First-principles data

## TiOCl [Pmmn, #59]
r2SCAN meta-GGA results
cohesive energy E_coh: 5.55 eV per atom

## LiAgV2O4F4 [P2/c, #13]
r2SCAN meta-GGA results
average volume per atom: 11 Å^3/atom
measured: volume 11.51 Å³/atom (100 K, diffraction)

## Ti4TaMn(010) [C2/m, #12], 8.9 Å thick film
optPBE-vdW results
calculated energy gap: 0.0 eV

## SO2 [Fm-3m, #225]
r²SCAN+D3(BJ) results
average volume per atom: 10 Å^3/atom
measured: SO2 (Aea2): volume 18.45 Å³/atom (143 K, diffraction)

## Ca5Sb3 [P63/mcm, #193]
r²SCAN+rVV10 results
fractional change in magnetic moment per fractional change in volume: -0.19
bulk modulus (K): 38.5 GPa

## Ta2CuZn [P4mm, #99]
r2SCAN meta-GGA results
unscreened Drude plasma energy: 5.82 eV
minimum principal-axis bare plasma energy ħω_p,min: 4.85 eV
energy of the lowest plasmon mode: 18.82 eV
LSPR quality factor −ε′/ε″ (λ = 633 nm): 0.11
solar-weighted absorptance of an optically thick sample: 38 %
T_lum (film thickness 10 nm): 25 %

## orthorhombic Si2CN4(100)/tetragonal Cu2ZnSiTe4(110) heterojunction
r²SCAN+rVV10 with HSE06 band edges results
VBO (film − the substrate): -2.18 eV
CBO (film − the substrate): 2.71 eV

## amorphous Al71Si20Ti9 oxide
r2SCAN meta-GGA results
remark: a learned potential made the glass
formation energy E_f: -3.079 eV per atom

## Ca2GaTcO6 [P21/c, #14]
r2SCAN meta-GGA results
unscreened plasma frequency: 0.63 eV
Fermi velocity v_F (rms): 0.99 ×10⁵ m/s
ρλ: 128 ×10⁻¹⁶ Ω m²
smallest intraband plasma frequency: 0.45 eV
maximum plasma frequency: 0.71 eV
figure of merit ρλ along the optimal transport axis: 103 ×10⁻¹⁶ Ω m²

## MgNiPdO4 [Imma]
r²SCAN+U results
hole effective mass along the a axis: 0.72 m_0
hole effective mass along the b axis: 35 m_0

## Y2Au4InAl3 [P-4m2]
r2SCAN meta-GGA results
dip position in the reflection spectrum: 410 nm
reflectance at the dip: 40 %

## Cs3ZnCl5 [I4/mcm, #140], hole-type charge carriers
HSE06+SOC results
remark: The holes are so heavy that they may hop rather than move in bands, which the calculation assumes
S at carrier concentration 1e+18 cm⁻³ and T = 600 K: 801 uV/K
S at carrier concentration 1e+19 cm⁻³ and T = 600 K: 602 uV/K
S at carrier concentration 1e+20 cm⁻³ and T = 600 K: 404 uV/K
S at carrier concentration 1e+21 cm⁻³ and T = 600 K: 202 uV/K

## Li4Bi2O5 [P-1]
r2SCAN meta-GGA results
energy separation between the two highest valence bands: 0.22 eV

## YPSe3S [P-1, #2]
r²SCAN+rVV10 results
remark: without LO-TO splitting
highest Γ-point phonon frequency: 523 1/cm

## LaTaNbIr2 [F222, #22]
DFT (PBEsol) results
average volume per atom: 21 Å^3/atom

## γ'-MoC [P63/mmc, #194], P = 4 GPa
DFT (PBEsol) results
min. optical phonon freq. at Γ (imag. as negative): 153.3 1/cm